| Formula | Symmetry | Case | Method | Remark | Result | expt. |
|---|---|---|---|---|---|---|
| NiAgCu₂ | P4/mmm, #123 | - | MACE-MPA-0 (machine-learned potential) | - | mean atomic volume 13.2 Å³ per atom | - |
| GaAlSb₂ | R3m, #160 | - | DFT-PBEsol | doubtful: the gap is so narrow that the bands may be crossed or inverted | calculated E_gap 0.12 eV | - |
| CaF2-type platinum dialuminide | - | 4.5 GPa | DFT-PBEsol | - | mean atomic volume 16.6 Å³ per atom | PtAl2 (Fm-3m) at ambient pressure: volume 17.20 Å³/atom (diffraction) |
| LiRuO₂ | Pnnm, #58 | - | PBEsol+DMFT at 600 K, paramagnetic | - | mass renormalisation factor within DMFT 1.4; DMFT electronic specific heat coefficient per formula unit 8.3 mJ/(mol K²); largest equal-time local moment ⟨m_z²⟩^(1/2) from dynamical mean-field theory (DMFT) 1.39 μB; largest persistent on-site moment along one axis in the paramagnetic DMFT solution 0.3 μB; band gap of the paramagnetic state from DMFT 0.0 eV | - |
| ZnPd(CN)₄ | P4₂/mcm, #132 | - | DFT-r2SCAN | - | ε_inf 2.59; minimum optical phonon frequency at q = 0 43 cm^-1; maximum zone-center phonon frequency with LO-TO splitting 2287 cm^-1 | - |
| knock-on displacement of aluminum in AlN | - | - | DFT-PBEsol | - | Frenkel-pair formation energy EFP 10.1 eV | - |
| D022 hafnium trialuminide | I4/mmm, #139 | - | DFT-r2SCAN | - | mean atomic volume 17.0 Å³ per atom | - |
| silver gallium disulfide (AgGaS₂) | P4̄m2, #115 | - | DFT-HSE06 | - | heat of formation -0.61 eV atom⁻¹ | AgGaS2 (I-42d): formation enthalpy -302.8 kJ/mol (298 K, EMF) |
| α-SnO | P4/nmm | - | DFT-PBE | - | crystallographic density Dx 5.90 g/cc; signed distance to the hull of all other phases (positive above) -13 meV atom⁻¹; cohesive energy (E_coh) 4.41 eV atom⁻¹ | density 6.45 g/cm³ (tetragonal, 298 K), cohesive energy 837.1 kJ/mol (standard enthalpy of atomisation at 298 K) |
| TlPd2S3 | P-3m1 | - | DFT-r2SCAN | - | crystallographic density Dx 6.55 g/cc; signed distance to the hull of all other phases (positive above) -14 meV atom⁻¹; cohesive energy (E_coh) 3.65 eV atom⁻¹ | - |
| MoCoAgCu | F4̄3m, #216 | - | revPBE | doubtful: it includes the strain energy of another functional's geometry | heat of formation 0.49 eV atom⁻¹ | - |
| GaCrO3 | R3c | - | r2SCAN+rVV10 | - | magnetic moment 0.60 Bohr magnetons per atom | - |
| LuOF | R-3m | - | optB86b-vdW | - | mean atomic volume 13.9 Å³ per atom | - |
| hexagonal lanthanum oxysulphide | P3̄m1, #164 | 8 GPa | DFT (LDA) | - | calculated minimum direct energy gap 3.280 eV | - |
| W₂CrB₆ | P6/mmm, #191 | - | DFT-r2SCAN | - | calculated E_gap 0.00 eV | - |
| BaCdSbH | P3m1, #156 | - | G0W0 with spin-orbit coupling | - | calculated E_gap 1.57 eV | - |